Simulation summary

ScY3O6 (Cmc2_1) | r²SCAN | electron DOS mass mde: 5.1 m_0 | 300 K effective density of conduction-band states NC: 2.9e+20 per cm³ | splitting between the lowest and second-lowest conduction bands: 0.52 eV | hole effective mass mp*: 2.6 m_0 | DOS effective mass m*_DOS (holes): 6.1 m_0 | hole effective density of states (Nv) at 300 K: 3.7e+20 per cm³
bixbyite In2O3 (Ia-3), vacancy of In next to a vacancy of O | PBE0 (remark: the host may rearrange around v_In–v_O(+3); the host may rearrange around v_In(+1)) | complex binding energy (> 0 is attractive) for v(In)^+1 + v(O)^+2 -> (v(In)-v(O))^+3: 0.83 eV
Al3Cu2NiHfY2 (Amm2) | GGA-PBEsol | atomic volume: 17.4 Å³ per atom
AgCaSb(210) surface (Pnma), terminated by Sb over Ca, from the bulk band edges | r²SCAN | E_vac − E_VBM: 3.66 eV
AlGa7P6As2 (Cmm2), Si(As) defect, 1/4 substitution | LDA (remark: doubtful: it includes the strain energy of another functional's geometry) | energy of substitution: 1.40 eV
Cr7BiNd8O24(02-3) surface (P-1) | r2SCAN+U (remark: 4f levels left out) | E_vac − E_VBM: 4.85 eV
Ga3NiHf2(12-32) surface (R-3m) | r²SCAN | work function φ: 4.02 eV
Ga5Cu2Sr (Immm) | r²SCAN | interband ε2 at 3 eV: 13 | interband ε2 at 5 eV: 5.6
zinc-blende GaN (F-43m), electrons | HSE06 with spin–orbit coupling | S (900 K, doping 1e+18 cm⁻³): -430 μV/K | S (900 K, doping 1e+19 cm⁻³): -238 μV/K | S (900 K, doping 1e+20 cm⁻³): -86 μV/K
AlGaIn3P5 (Cm) | TM | ΔEf: -0.27 eV per atom
lithium gallate (Pna2_1) | rVV10 | lattice parameter a: 5.462 angstrom | b-axis length: 6.405 angstrom | unit cell dimension c: 5.081 angstrom [measured: a = 5.395, b = 6.367, c = 5.005 Å (diffraction, on the paper's own axes)]
RbSb2 (C2/m) | r2SCAN+rVV10 | energy above the convex hull: 0.0 meV/atom | cohesive energy per atom: 2.54 eV per atom | density ρ: 4.55 g cm⁻³ | SOC-corrected formation energy: -0.402 eV per atom
1T-tantalum carbosulfide, sheet, thickness of 2 layers | rVV10 | cleavage energy: 0.49 J/m²
Sr2OIF (Cmme) | r2SCAN+rVV10 | bulk modulus B0: 33 GPa
Al6GaAs6Sb (Cm), v(As)^0 defect (site 4 of 6), 42-atom simulation cell | HSE | calculated widest gap in the density of states around EF: 0.419 eV | calculated HOMO-LUMO energy gap ΔEHL: 0.000 eV
cubic holmium oxide, 300 K | r²SCAN | third- to second-order force ratio F3/F2 in percent at classical thermal displacements: 14 | four-phonon scattering as a percentage of all scattering of heat-carrying phonons: 2 | percentage contribution of tunneling to thermal conductivity: 6
c-boron nitride, nearest-neighbor v(N)–C(B) pair | r²SCAN (remark: C_B–v_N can rearrange into a lower defect) | metastable ε(-1/0) − Ev: 4.13 eV
MgTi3 (Pm-3m) | BLYP | ΔEf: 0.14 eV per atom
Fe4K14O13 (P2_1/c) | r2SCAN+U | K/G: 2.11 | longitudinal sound velocity: 5.12 km s⁻¹ | transverse speed of sound: 2.76 km s⁻¹ | Debye velocity: 3.08 km s⁻¹ | Debye temperature (ΘD): 346 K | lower limit of lattice thermal conductivity: 0.84 W/m·K
TiCuSn (P63mc) | r²SCAN | ω_max: 256 cm^-1 | phonon band centre: 160 cm^-1 | Debye temperature θD from the average phonon frequency: 307 K | widest phononic band gap: 0 cm^-1 | ZPE: 29.8 meV/atom | cv at 298 K: 0.307 J g⁻¹ K⁻¹
In2Au4La (I4/mmm) | r²SCAN | abs. cross section per particle volume (small sphere in water, 400–700 nm): 15 μm²/μm³ | abs. cross section per particle volume (small sphere in water, 700–1350 nm): 3.9 μm²/μm³
InPd12Sb3 (P4/mmm) | r²SCAN | reflectance at a wavelength of 450 nm: 63 % | reflectance at a wavelength of 550 nm: 66 % | reflectance at a wavelength of 633 nm: 65 % | reflectance at a wavelength of 650 nm: 65 %
Pd2RhCaB (P4/mmm) | r²SCAN | ρλ product along the least favorable axis: 49.8 ×10⁻¹⁶ Ω m²
C9H10AsNO4 (P-1) | r2SCAN+rVV10 | electron DOS mass mde: 5.0 m_0 | 300 K effective density of conduction-band states NC: 2.8e+20 per cm³ | splitting between the lowest and second-lowest conduction bands: 0.09 eV | hole effective mass mp*: 17 m_0 | DOS effective mass m*_DOS (holes): 14 m_0 | hole effective density of states (Nv) at 300 K: 1.4e+21 per cm³